Simulation summary

formula, symmetry, experiment, functional, result
EuLiPSe4, Ama2, "a = 10.559, b = 10.415, c = 6.492 Å (crystal structure refinement, on the paper's own axes)", optB86b-vdW, unit cell dimension a 9.726 Å; lattice constant b 9.806 Å; unit-cell parameter c 7.267 Å
CaCrLaO6Ti, P21, -, r2SCAN+U, average volume per atom 11.5 Å^3/atom